Calculated properties

ScMn2 (space group Cmcm) by r2SCAN => E_f -0.13 eV per atom
hexagonal Na2O2 (disodium peroxide) (space group P-62m) by PBEsol => E_f -1.09 eV per atom [experimental value: formation enthalpy = -510.9 kJ/mol (298 K)]
rhombohedral In5Sc3O12 (space group R-3) by r2SCAN => E_f -2.58 eV per atom
Cu2SiTe3 (space group Cm) by PBEsol => E_f 0.01 eV per atom
orthorhombic Sr3As8Te3 (space group Pmn2_1) by r²SCAN+rVV10 => E_f -0.84 eV per atom
orthorhombic ZnBa2S3 (space group Pnma) by r²SCAN+rVV10 => E_f -1.98 eV per atom
cubic Al2Mn3Si3O12 (space group Ia-3d) by PBEsol => E_f -2.44 eV per atom [experimental value: formation enthalpy = -5693.6 kJ/mol (spessartine, 298 K)]
alpha-KHF2 (space group I4/mcm) by LDA => E_f -2.52 eV per atom [experimental value: formation enthalpy = -927.8 kJ/mol (298.15 K, evaluated thermochemical table)]